YCuTe2 (P3m1), interstitial Y, in the growth that favours it most by r²SCAN+rVV10 with HSE06 band edges (remark: further charges may be stable) -> formation energy in the +1 charge state with the Fermi level at the valence band maximum 2.91 eV
Pd$_2$GdSi$_2$ (#139) by r²SCAN -> EFG tensor eigenvalue V$_{zz}$ for Gd 0.12 ×10²¹ V/m², Gd quadrupolar asymmetry parameter η$_Q$ 0.84, modulus of the gadolinium nuclear quadrupole coupling e²Qq/h 3.63 MHz, highest ν$_{NQR}$(Gd) 2.01 MHz, EFG tensor eigenvalue V$_{zz}$ for Pd 1.14 ×10²¹ V/m², Pd quadrupolar asymmetry parameter η$_Q$ 0.04
Bi$_4$Ca$_3$Ba$_2$ (#14) by r²SCAN with spin–orbit coupling (remark: The undoped crystal's own electrons and holes change the coefficient by 10 μV/K or more up to 10¹⁸ per cm³ at 300 K, up to 10¹⁹ at 600 K and up to 10²⁰ at 900 K, and the second set's often at heavier doping and lower temperature too. Those values hang on the gap, and on giving electrons and holes the same relaxation time. r2SCAN usually makes a gap too narrow. HSE06 gives these bands a gap of 0.31 eV) -> undoped electrical conductivity over relaxation time at 300 K 0.027 ×10¹⁸ per Ω m s, undoped electrical conductivity over relaxation time at 600 K 0.77 ×10¹⁸ per Ω m s, undoped electrical conductivity over relaxation time at 900 K 2.5 ×10¹⁸ per Ω m s
Hf$_3$Cu$_2$Si$_4$ (#12) by r²SCAN -> average of the 4 shortest interatomic distances from the Cu site 2.324 angstrom
LiAs (P21/c) by r²SCAN -> effective hole mass parallel to b 0.34 m0, hole mass 13° off the ab-plane normal 0.38 m0, m$_h$ at 13° to [100] 1.8 m0
RhPtZnAl (F-43m) by r²SCAN -> CIELAB lightness L* 74, a* coordinate in CIELAB color space 3, CIELAB b* (+ yellow, − blue) 6, CIELAB chroma C* 7
Sn$_4$FeMn (#140) by r²SCAN -> density of states at the Fermi level 0.27 per eV per atom
Mo$_3$S$_4$Se$_2$ (#8), -1.5% biaxial strain in the (001) plane by LDA -> calculated bandgap 0.83 eV
FeMn$_3$Si$_4$ (#146) by r²SCAN -> logarithmic volume derivative of the magnetic moment 1.16, modulus of hydrostatic compression 188 GPa
MnFeHfN3 (Imm2) by r²SCAN (remark: the magnetic order is undecided) -> largest atomic magnetic moment 3.30 Bohr magnetons, saturation magnetisation μ_0M_s 1.37 T, abs(P(E$_F$)) 44 %, energetic preference for ferromagnetism over the lowest-lying alternative ordering 3 meV per magnetic atom
BiLiO$_2$(100) slab (#14) by r²SCAN+rVV10 -> VBM depth below vacuum 5.29 eV
2H-WSe$_2$ by r²SCAN+rVV10 -> linear thermal expansion coefficient α$_a$ at 300 K 6.5 10⁻⁶/K, b-axis CTE at 300 K 6.5 10⁻⁶/K, c-axis CTE at 300 K 9.7 10⁻⁶/K; vs expt.: WSe2 (hexagonal layered, P63/mmc): linear thermal expansion coefficient = 3.5 10⁻⁶/K (monolayer, film, in the basal plane, 291 to 837 K, 4D-STEM nanobeam electron diffraction)
ordered CaIn$_{0.5}$Ga$_{0.5}$ (#123) by r²SCAN -> elastic constant C$_{11}$ 55.2 GPa, elastic constant C$_{12}$ 31.8 GPa, elastic constant C$_{13}$ 32.9 GPa, elastic constant C$_{33}$ 53.7 GPa, elastic constant C$_{44}$ 42.9 GPa, elastic constant C$_{66}$ 41.9 GPa
Ti3GeO8 (C222), interstitial Ge, in the growth that favours it most by r²SCAN with HSE06 band edges (remark: further charges may be stable) -> formation energy in the +4 charge state with the Fermi level at the valence band maximum -10.47 eV, formation energy in the +3 charge state with the Fermi level at the valence band maximum -7.04 eV, formation energy in the +2 charge state with the Fermi level at the valence band maximum -3.60 eV
CuLaBN (#129) by r²SCAN -> calculated bandgap 0.00 eV
ZnSn$_2$HgS$_4$ (#12) by r²SCAN -> softest optical mode frequency at q = 0 (negative if unstable) -76.35 cm-1
MgNiF5 (P21/c) by r²SCAN+U -> u$_{rms}$(F) along a at 298 K 0.103 angstrom, root mean square displacement (RMSD) of F along the crystallographic b axis at 298 K 0.103 angstrom, rms vibrational amplitude of fluorine in the c direction at 298 K 0.111 angstrom
SnTi$_2$O$_6$ (#162) by r²SCAN -> average electronic contribution to the dielectric constant 5.65
AuTa2F12 (P-1) by HSE06 -> maximum absolute site-projected moment within Au spheres 0.64 Bohr magnetons
MoNiF$_6$ (#148) by HSE06 -> calculated direct band gap 2.33 eV
Rb3(AsF6)Cl2 (C2/m) by r²SCAN -> mean Rb Bader volume 28.5 Å^3, mean As Bader volume 5.1 Å^3, mean Cl Bader volume 38.6 Å^3, mean F Bader volume 16.7 Å^3
Ga$_2$SbB$_2$As$_5$ (#44) by MACE-MPA-0 (machine-learned potential) (remark: without LO-TO splitting) -> ω$_{max}$(Γ) 426 cm-1
Ti4CuZn3 (P4/mmm) by r²SCAN -> ε$_2$^inter(3 eV) 13, ε$_2$^inter(5 eV) 5.9
ordered Sn$_{0.5}$Ge$_{0.5}$Se (#31), +0.5% uniaxial strain along [100] by rev-vdW-DF2 -> average volume per atom 25.5 Å³/atom